Computed values

| Compound | Symmetry | Theory | Remark | Atomic volume [Å³/atom] | experimental value |
|---|---|---|---|---|---|
| Rh4Ni5Fe2 | C2/m | r2SCAN | - | 12.2 | - |
| CrNb2Ta2N5 | I4mm | PBEsol | not the ground state | 10.2 | - |
| Ta4Nb7Mo | I4/mmm | PBEsol | - | 17.3 | - |
| AgRhBa3 | P2_1/m | r2SCAN | - | 37.3 | - |
| Cd2TeSO8 | P-4m2 | SOGGA | - | 27.1 | - |
| PdAgO2 | P2/m | r2SCAN | - | 13.2 | - |
| ordered BeS0.2Te0.8 | R3m | HSE06 | - | 20.7 | - |
| Al3GaLa | Fmm2 | PBEsol | - | 20.3 | - |
| In4N2PAs | P-42m | PBEsol | - | 20.5 | - |
| Zn5La | P6/mmm | r2SCAN | - | 17.9 | volume 18.36 Å³/atom (296 K, diffraction) |
| In2La5Ca | I4/mmm | r2SCAN | - | 32.8 | - |
| Tl2Ba | Imma | r2SCAN | - | 34.3 | - |